At the r2SCAN level, Mn2RhSi (F-43m) shows a wavelength (dip in reflectance) of 690 nm and a reflectance (dip in reflectance) of 48 %.

At the r²SCAN+rVV10 level, a cubic AlAs (110)/orthorhombic Ca2SnO4 (101) stack shows a work of separation of 1.34 J/m², a shortest distance across of 1.76 Å and an interface dipole of 1.88 eV.

At the r2SCAN level, a neutral Ca vacancy in orthorhombic Tl2CaO4 (#63) (42-atom supercell, referenced to the pure elements) shows a defect formation energy of 9.50 eV.

At the r2SCAN level, Ba2Cu3Al5 (Ibam) shows a width of hyperbolic range of 0.00 eV and a mean interband ε2 from 800 to 2500 nm of 34.

According to r2SCAN, the Si (001)–RhTe2 interface has an interface energy of 0.62 J/m².

At the r2SCAN level, monoclinic beryllium polyphosphate (#14) shows an energy above hull of 0.0 meV/atom, a cohesive energy of 5.57 eV/atom and a density of 2.65 g/cm³.

At the r2SCAN level, tetragonal BiGaPt2Zr2 (#122) shows a refractive indices for light polarised (across c) of 4.204 and a refractive indices for light polarised (along c) of 4.215.

At the r²SCAN + spin-orbit coupling level, p-type transport in hexagonal Au2Ba (#191) (remark: The undoped crystal's own electrons and holes change the coefficient by 10 μV/K or more up to 10²¹ per cm³ at 300 K, up to 10²¹ at 600 K and up to 10²¹ at 900 K, and the second set's often at heavier doping and lower temperature too. Those values, of which some even have their sign reversed, hang on the overlap, and on giving electrons and holes the same relaxation time. r2SCAN can close a real gap. HSE06 gives these bands no gap) shows a Seebeck coefficient at 300 K (doping 1e+18 per cm³) of -7 μV/K, a Seebeck coefficient at 300 K (doping 1e+19 per cm³) of -7 μV/K, a Seebeck coefficient at 300 K (doping 1e+20 per cm³) of -7 μV/K and a Seebeck coefficient at 300 K (doping 1e+21 per cm³) of -6 μV/K.

At the r²SCAN+U level, cubic RhNiF6 (#225) shows an energy above hull of 74 meV/atom and a density of 3.88 g/cm³.

At the r²SCAN with HSE06 band edges level, F on the O site in triclinic tungstia (#2) (crystallographic site 2i, (x, y, z) = (0.28, 0.26, 0.73)) (remark: further charges may be stable) shows a transition level above valence band (+1/0) of 2.96 eV and a transition level below conduction band (+1/0) of 0.01 eV.

At the r2SCAN level, tetragonal Cr2CaP2 (#139) shows an electrons per atom (filled shells, Cr 3d) of 5.2, a band centre from the Fermi level (filled shells, Cr 3d) of -2.22 eV, an electrons per atom (filled shells, P 3p) of 4.1 and a band centre from the Fermi level (filled shells, P 3p) of -3.84 eV.

At the r2SCAN level, WC-type MoN (P-6m2) shows a zero point swelling of 0.61 % of volume, a volume at 300 K of 10.18 Å³/atom, a density at 300 K of 8.97 g/cm³, a static bulk modulus of 366 GPa, a bulk modulus at 0 K of 358 GPa and a bulk modulus at 300 K of 352 GPa. As measured, MoN (P63mc) has a volume of 10.01 Å³/atom (diffraction) and a bulk modulus of 345 GPa (powder, synchrotron X-ray diffraction in a diamond anvil cell). As measured, MoN (phase not stated) has a density of 9180 kg/m³.

According to PBEsol+DMFT, monoclinic niobium dioxide fluoride (#9) has a largest lasting moment of a d shell in the paramagnet of 0.061 μB and a largest instantaneous moment of a d shell of 1.334 μB.

According to PBEsol, monoclinic Cr3MoNbC2 (#8) (under uniaxial strain of +2% in the [001] direction) has a calculated band gap of 0.00 eV.

According to r²SCAN+rVV10, monoclinic GaFr3O3 (#12) has an energy of formation of -1.69 eV per atom.

At the r2SCAN level, Sc2ZrAu3 (P2/m) shows a site moments (Sc) of 0.07 μB and a site moments (Zr) of 0.43 μB.